Ti2PtAl (space group No. 156) by PET-MAD-S 1.6 (machine-learned potential) → bulk elastic modulus 129 GPa
Na2Sr2Ti4VSi2O16(PO4) (space group C2) by r²SCAN → bulk elastic modulus 105 GPa
AlN (space group No. 216) by GGA-PBEsol → bulk elastic modulus 201 GPa [observed: AlN (wurtzite, P63mc): bulk modulus 208 GPa]
rock-salt CaS (space group No. 225) by GGA-PBEsol → bulk elastic modulus 62 GPa [observed: bulk modulus 64 GPa (high-pressure equation of state)]
TiMo (space group No. 221) by EAM (force field) → bulk elastic modulus 178 GPa
MgSc3B8 (space group No. 191) by PET-OMAD-S (machine-learned potential) → bulk elastic modulus 168 GPa
Pb4Te3Se (space group No. 221) by GGA-PBE → bulk elastic modulus 40 GPa
RbZnScF6 (space group P4/nmm) by r²SCAN → bulk elastic modulus 83 GPa
Mg4Cd2P2I5Cl (space group No. 139) by PET-OMat-S (machine-learned potential) → bulk elastic modulus 42 GPa
PbNb2O6 (space group No. 162) by PET-OMAD-S (machine-learned potential) → bulk elastic modulus 94 GPa
Rb2HgO2 (space group No. 139) by GGA-PBEsol → bulk elastic modulus 28 GPa
Co4HfZrSi4 (space group No. 65) by PET-OMAD-S (machine-learned potential) → bulk elastic modulus 185 GPa
CaIrSi3 (space group No. 107) by GGA-PBEsol → bulk elastic modulus 120 GPa
Cd4TeS3 (space group No. 215) by GGA-PBEsol → bulk elastic modulus 55 GPa
Cd2Hg2SeTe3 (space group No. 156) by GGA-PBEsol → bulk elastic modulus 42 GPa
V2FeBe3 (space group No. 194), ISPIN = 1 by r²SCAN → bulk elastic modulus 189 GPa